{"formula": "PdPt5Zn2", "sg": "Pbam", "xc": "r²SCAN", "volume [Å³/atom]": 14.7}
{"formula": "LaIn2BiTe2S2", "sg": "P2/m", "xc": "r2SCAN+SOC", "volume [Å³/atom]": 32.0}
{"formula": "AgRu", "sg": "Pm-3m", "xc": "vdW-DF2", "volume [Å³/atom]": 17.3}
{"formula": "Pd2InSb", "sg": "P4/mmm", "xc": "GGA-PBEsol", "volume [Å³/atom]": 18.1}
{"formula": "Cs2LaPaS4", "sg": "P2/m", "xc": "r2SCAN+rVV10", "volume [Å³/atom]": 30.8}
{"formula": "GaAlAsSb", "sg": "Pmc21", "xc": "r²SCAN", "volume [Å³/atom]": 25.9}
{"formula": "MgCo8", "sg": "I4/mmm", "xc": "r²SCAN", "volume [Å³/atom]": 11.4}
{"formula": "K2SCl6", "sg": "Fm-3m", "xc": "GGA-PBEsol", "volume [Å³/atom]": 24.9}
{"formula": "tremolite (Ca2Mg5Si8O22(OH)2)", "experiment": "volume = 11.04 Å³/atom (diffraction)", "xc": "GGA-PBE", "volume [Å³/atom]": 11.5}
{"formula": "Ta2Ru2RhCo3", "sg": "C2/m", "xc": "HSE", "volume [Å³/atom]": 13.1}
{"formula": "C17H22O5S", "sg": "P1", "case": "at 6 GPa", "experiment": "C17H22O5S (P1) at ambient pressure: volume = 9.11 Å³/atom (100 K, diffraction)", "xc": "rVV10", "volume [Å³/atom]": 7.2}
{"formula": "Pd2AgCu2In", "sg": "P-6m2", "case": "at 8 GPa", "xc": "r²SCAN", "volume [Å³/atom]": 14.5}
{"formula": "Zr2Cr4Al3C3", "sg": "C2/c", "xc": "r²SCAN", "volume [Å³/atom]": 12.8}
{"formula": "HfZr2C3", "sg": "P3m1", "case": "+0.8% biaxial strain in the (0001) plane", "xc": "HSE", "volume [Å³/atom]": 16.3}
{"formula": "CaIr2Ge2", "sg": "I4/mmm", "xc": "r²SCAN", "volume [Å³/atom]": 17.9}
{"formula": "Pa(SO4)2Cl", "sg": "P-3m1", "xc": "r²SCAN", "volume [Å³/atom]": 14.5}
{"formula": "AlSiTe3", "sg": "C2/m", "xc": "LDA", "volume [Å³/atom]": 28.1}
{"formula": "NbFe9Al2", "sg": "P4/mmm", "xc": "r²SCAN", "volume [Å³/atom]": 12.4}
{"formula": "LaAg3Al2", "sg": "Cmmm", "experiment": "LaAg3Al2 (P6/mmm): volume = 20.21 Å³/atom (diffraction)", "xc": "optB88-vdW", "volume [Å³/atom]": 20.6}
{"formula": "ZrSe2Br2", "sg": "C2/m", "case": "-3.6% biaxial strain in the (001) plane", "xc": "MACE-MPA-0+D3(BJ) (machine-learned potential)", "remark": "doubtful: it relaxed to a cell whose proportions differ from the given one's by over 8%", "volume [Å³/atom]": 25.9}
{"formula": "RbNi4As3", "sg": "P4/mmm", "xc": "r²SCAN", "volume [Å³/atom]": 18.1}
{"formula": "gallium(II) sulfide", "sg": "Pnnm", "experiment": "GaS (P63/mmc): volume = 21.57 Å³/atom (diffraction)", "xc": "PET-OMAD-S (machine-learned potential)", "volume [Å³/atom]": 20.9}
{"formula": "IrPt3", "sg": "Pmmm", "xc": "GGA-PBEsol", "volume [Å³/atom]": 14.8}
{"formula": "Hf5CoZn4", "sg": "P4/mmm", "xc": "r2SCAN+rVV10", "volume [Å³/atom]": 17.0}
{"formula": "SiSn", "sg": "P3m1", "xc": "r2SCAN+rVV10", "volume [Å³/atom]": 26.9}
{"formula": "Y4As3Sb", "sg": "Cmmm", "xc": "OFR2", "volume [Å³/atom]": 25.2}
{"formula": "Pu3V2N6", "sg": "I4/mmm", "xc": "r²SCAN", "volume [Å³/atom]": 12.5}
{"formula": "Y7RhBr12", "sg": "R-3", "xc": "r2SCAN+rVV10", "volume [Å³/atom]": 30.8}
{"formula": "Th2TlH4", "sg": "I4/mcm", "xc": "r²SCAN", "volume [Å³/atom]": 14.2}
{"formula": "SrPd5Ge2", "sg": "Immm", "case": "at 12 GPa", "xc": "r²SCAN", "volume [Å³/atom]": 16.5}
{"formula": "KCuAsCl6", "sg": "C2", "xc": "r2SCAN+rVV10", "volume [Å³/atom]": 26.6}
{"formula": "NiHgF6", "sg": "R-3", "xc": "r²SCAN", "volume [Å³/atom]": 12.6}